First-principles data

| Crystal | Space group | Functional | Atomic volume [Å³ per atom] | observed |
|---|---|---|---|---|
| CaSe4Y2 | C2/m | HSEsol | 28 | - |
| BC3Li | Cm | DFT (r2SCAN) | 9 | - |
| K3P11 | R32 | r2SCAN+rVV10 | 30 | K3P11 (Pbcn): volume 26.83 Å³/atom (diffraction) |
| Li2IBr | R-3m | r2SCAN+rVV10 | 23 | - |